[DFT (PBE)] C15 TmIr2: density = 17.22 g/cm³, energy above competing phases = -126 meV/atom, states at Fermi level = 0.57 per eV per atom
[DFT (r2SCAN)] Rb3GeF7 [P4/mbm]: magnetic moment = 0.0 μB per atom
[DFT (r2SCAN)] LiNiO2 [I4_1/amd] (remark: the magnetic order is undecided): magnetic moment = 0.2 μB per atom
[DFT (PBEsol)] SrZn2Sb2 [P-3m1], on the lattice of CaZn2Sb2: computed band gap = 0.0 eV; vs observed: unstrained SrZn2Sb2 (P-3m1): band gap = 0.27 eV (polycrystal, thermal gap from the Seebeck maximum)
[DFT (PBEsol)] CaMg2Sb2 [P-3m1], -1% biaxial strain in the (0001) plane: strain normal to the (0001) plane = 0.667 %
[hybrid DFT (HSE06)] Sn2SeI2 [P-3m1]: computed least direct gap = 1.06 eV
[DFT (r2SCAN)] La3ZnAg2 [P-3m1]: density = 7.045 g/cm³, mean distance to the nearest neighbour = 3.245 Å, lattice constant a = 5.371 Å, lattice constant c = 6.583 Å, mean distance from Zn to its 8 nearest neighbours = 3.289 Å, mean distance from Ag to its 8 nearest neighbours = 3.291 Å
[DFT (r2SCAN)] CoRh8 [I4/mmm]: density = 12.07 g/cm³, cohesive energy = 5.33 eV/atom, states at Fermi level = 1.26 per eV per atom
[r2SCAN+D4] AgGaP2Se6 [P-31c]: formation energy = -0.3 eV per atom
[DFT (PBEsol)] K2Te [Fm-3m], +1% uniaxial strain along [001]: lowest optical phonon at the zone centre (negative if imaginary) = 105.3 cm⁻¹
[DFT (r2SCAN)] CsLuBr3 [P6_3/mmc]: density = 5.24 g/cm³, energy above competing phases = 133 meV/atom, cohesive energy = 3.66 eV/atom, states at Fermi level = 0.33 per eV per atom
[a calculation of effective masses (r2SCAN on HSE06's structure, without spin-orbit coupling)] PbSb2O6-type SrSb2O6 [P-31m]: hole mass in the lightest direction = 3.18 mₑ, hole mass in the heaviest direction = 8.01 mₑ, holes' distance to the next band at their edge = 0.42 eV, least vertical distance from the electrons' band to the next, near its edge, in r2SCAN = 2.97 eV, holes' least distance to the next band, among the states near their edge = 0.10 eV
[DFT (PBEsol)] antifluorite Li2S [Fm-3m]: lattice constant a = 5.655 Å, density = 1.687 g/cm³, mean distance to the nearest neighbour = 2.449 Å; vs observed: a = 5.71 Å (fluorite, X-ray diffraction), density = 1.66 g/cm³
[hybrid DFT (HSE06)] β-CdUO4: computed least direct gap = 3.92 eV
[DFT (r2SCAN)] HfTiF8 [Cmmm]: electronic permittivity = 2.64
[DFT (r2SCAN)] ZrGeSi [Cmcm]: density = 6.06 g/cm³, energy above competing phases = 9 meV/atom, cohesive energy = 5.39 eV/atom, states at Fermi level = 0.20 per eV per atom
[DFT (PBEsol)] RhPdCuGa [F-43m]: density = 10.81 g/cm³, states at Fermi level = 0.20 per eV per atom
[r2SCAN+U] Cs2LiMnO4 [Cmc2_1]: density = 4.39 g/cm³
[DFT (PBEsol)] Ru2Si [P-62m], on the lattice of Pd2Si: density of states within about 0.2 eV of the Fermi level = 1.207 states/eV per atom, spin polarisation near the Fermi level = -20.55 %, largest spin moment on one atom = 0.363 μB
[r2SCAN, from the optical spectrum] LuPdAl [P-62m]: plasma energy of the free electrons = 4.75 eV
[DFT (r2SCAN)] ZnO, +2% biaxial strain in the (0001) plane: hole mass (harmonic mean over directions) = 0.545 m_e, energy relative to the unstrained cell = 6.506 meV/atom, mean in-plane stress, positive in tension = 4.169 GPa; vs observed: unstrained ZnO (P63mc): hole mass = 0.59 m_e (overall value)
[DFT (r2SCAN)] LaIrP [I4_1md]: bulk modulus = 138 GPa
[DFT (r2SCAN)] AlN: AlN with 1 C and 3 O added, and 1 Al and 2 N removed, in charge state −1, structure 77b967: energy from the start = -3.07 eV
[hybrid DFT (HSE06)] NaLiO [P213]: computed least direct gap = 4.25 eV